With G0W0 with spin-orbit coupling, we obtain for rutile SnO2 (P42/mnm) a calculated band gap Eg of 3.31 eV. In experiments on SnO2 (P42/mnm), the band gap is 3.6 eV (300 K, optical).
With r2SCAN+rVV10, we obtain for Ag2 Ba1 Bi1 Sb1 (P4/nmm) a spectral position of the reflectivity minimum of 720 nm and a dip reflectivity R_dip of 31 %.
With r2SCAN, we obtain for Ba6 Ca1 Sr5 (Immm) a logarithmic volume derivative of the magnetic moment of -0.10 and a bulk modulus of elasticity of 10.6 GPa.
With SG4, we obtain for the (311) surface of CaF2 (Fm-3m) (6.5 Å film) (remark: doubtful: it includes the strain energy of another functional's geometry) a γ_surf of 0.81 J m⁻². Experimentally, CaF2 (Fm-3m) has a surface energy of 0.45 J/m² (experimental).
With r2SCAN, we obtain for In1 Ni1 Tb1 (P-62m) an average Bader charge of Tb of 1.44 e, an average Bader charge of Ni of -1.06 e and an average Bader charge of In of -0.38 e.
Calculations on Ba1 Ca1 Sr1 Zn1 (P4mm) with r2SCAN yield a crystal binding energy relative to isolated atoms of 1.92 eV/atom and a calculated density of 3.38 g/cm³.
Calculations on MnF3 (P42/mnm) with r2SCAN+U yield a net spin moment of 0.00 μB per atom.
Calculations on Ba2 O6 Po1 Pu1 (C2/m) with r2SCAN yield an n-type DOS effective mass of 2.3 m_0, an effective DOS Nc (T = 300 K) of 8.5e+19 cm^-3, an energy distance to the next-lowest conduction band with the same spin orientation of 0.25 eV, a ΔE from CBM to opposite-spin CBM of 1.10 eV, an effective mass of holes of 2.2 m_0 and a density-of-states mass md* for holes of 1.4 m_0.
With r2SCAN, we obtain for Co1 Mn1 Si1 Ti1 (F-43m) a Si 3p PDOS per atom integrated over occupied states of 3.1 and a centroid of the occupied Si 3p PDOS (E_VBM = 0) of -4.33 eV.
Calculations on Ag1 As1 S3 Sr1 (P2_13) with r2SCAN yield a modulus of elasticity in shear of 8 GPa and a Young's modulus of 22 GPa.
Calculations on Rb3TaTeSe3 (R3m) with r2SCAN+rVV10 yield a convex hull distance ΔE_hull of 32 meV/atom, a crystal binding energy relative to isolated atoms of 3.91 eV/atom, a calculated density of 4.57 g/cm³ and a spin-orbit-corrected formation energy per atom of -1.224 eV/atom.
With r2SCAN+rVV10 shifted to the HSE06 gap, we obtain for Pb8O5(PO4)2 (C2/m) a long-wavelength refractive index of 2.22, a high-frequency dielectric constant of 4.94, a 589 nm refractive index of 2.32, a zero-frequency electronic birefringence Δn(0) of 0.035, a Δn(589 nm) of 0.044 and an Abbe number Vd of 16.
With r2SCAN+rVV10, we obtain for Cs3Nb2Se11 (P21/c) a Cs 5p PDOS per atom integrated over occupied states of 6.0, a centroid of the occupied Cs 5p PDOS (E_VBM = 0) of -8.24 eV, a Nb 4d PDOS per atom integrated over occupied states of 4.0, a Se 4p PDOS per atom integrated over occupied states of 4.4 and a centroid of the occupied Se 4p PDOS (E_VBM = 0) of -2.64 eV.
With r2SCAN+rVV10, we obtain for Pnnm Pd2B(101) on P63mc InN(10-10) a shortest interfacial contact distance of 1.36 angstrom and an interface dipole (ID) of 0.540 eV.
With r2SCAN, we obtain for Ge1 Pd6 Sb1 (P4/mmm) an incompressibility of 167 GPa.
Calculations on a Se(S) center (site 3 of 5) in Mg1 Pb2 S5 Sn2 (R3m) (on 1 of 15 sublattice sites) with HSE06 (remark: doubtful: it includes the strain energy of another functional's geometry) yield a ΔE_sub of 0.04 eV.
With DD-r2SCANH, we obtain for ordered Sc0.25In0.25Ga0.5N (I-4) (constrained to the YInGa2N4 lattice) a calculated lowest direct band-gap energy E_dir of 3.089 eV.
With r2SCAN, we obtain for ZrO2 (P42/nmc) a square root of the per-axis mean-square displacement (MSD) of Zr at 0 K of 0.034 angstrom and a square root of the per-axis mean-square displacement (MSD) of O at 0 K of 0.055 angstrom.
With r2SCAN with HSE06 band edges, we obtain for a Ba(Cs) center in Cs1 F2 H4 N1 (Pnma) (at the chemical potentials of the host's decomposition phases) a defect formation energy with EF halfway between the VBM and CBM of -0.05 eV.
With r2SCAN shifted to the HSE06 gap, we obtain for Cu1 F1 O3 Sb1 (P-1) a threshold energy for direct absorption of 1 per micrometer of 3.11 eV, a calculated blueshift of the absorption onset from the bandgap of 0.37 eV, a threshold energy for direct absorption of 10 per micrometer of 3.30 eV, an α_dir(589 nm) of 0.00 per μm and a photovoltaic efficiency limit of a 0.5 μm film from direct optical transitions of 3.3 %.
Calculations on CuMgP4O12 (C2/c) with r2SCAN yield a modulus of elasticity in shear of 41.7 GPa, a Young's modulus of 104 GPa, a Poisson's ratio (μ) of 0.24, a calculated density of 3.20 g/cm³, a bulk modulus of elasticity of 66.3 GPa and an A^U of 0.70.
Calculations on PtSi (101)/GeF2 (011) with r2SCAN+rVV10 (remark: this method failed a lab check: work of separation) yield a W_sep of 0.715 J m⁻².
With HSE06, we obtain for (NH4)2CrCl5·H2O (Pnma) a calculated band gap Eg of 4.11 eV.
Calculations on Hf1 N2 Zn1 (R-3m) with PBEsol yield a calculated band gap Eg of 1.14 eV.
With r2SCAN with HSE06 band edges, we obtain for O on F's site in CdSnF6 (R-3) a (+/0) charge transition level above the VBM of 1.74 eV, a (+/0) charge transition level below the CBM of 4.51 eV, a (0/−) charge transition level above the VBM of 4.04 eV and a (0/−) charge transition level below the CBM of 2.22 eV.
With r2SCAN, we obtain for Al1 Ca1 Li1 N2 (P2_1/c) a square root of the per-axis mean-square displacement (MSD) of Li at 298 K of 0.098 angstrom, a square root of the per-axis mean-square displacement (MSD) of Ca at 298 K of 0.073 angstrom, a square root of the per-axis mean-square displacement (MSD) of Al at 298 K of 0.061 angstrom and a square root of the per-axis mean-square displacement (MSD) of N at 298 K of 0.068 angstrom.
Calculations on Cd2Fe(PO4)2 (P-1) with r2SCAN+U yield a Bader volume averaged over Cd sites of 15.5 Å^3, a Bader volume averaged over Fe sites of 12.9 Å^3, a Bader volume averaged over P sites of 2.8 Å^3 and a Bader volume averaged over O sites of 14.9 Å^3.
Calculations on Cl1 F6 K2 Sb1 (P1) with HSE06 yield a calculated direct gap Eg^dir of 3.94 eV, a calculated E_gap with SO coupling of 3.78 eV and a calculated lowest direct energy gap with spin–orbit effects of 3.92 eV.
Calculations on In1 O4 Ru1 (P2_1/c) with r2SCAN yield a largest on-site spin moment (sphere-integrated) of 1.43 μ_B and a total energy of the lowest non-AM ordering minus that of the lowest AM ordering of -0.9 meV per magnetic atom.
Calculations on Cu1 Pd2 Y3 (P2_1/m) with r2SCAN yield an incompressibility of 83 GPa.
With r2SCAN, we obtain for Ca1 Pd2 Sn2 (C2/m) a product of resistivity and electron mean free path along the least favourable axis of 21.6 ×10⁻¹⁶ Ω m².
With r2SCAN+rVV10, we obtain for scheelite-type BaWO4 (I41/a) a formation energy of -2.90 eV/atom. Experiment gives it a formation enthalpy of -402 kcal/mol (298 K).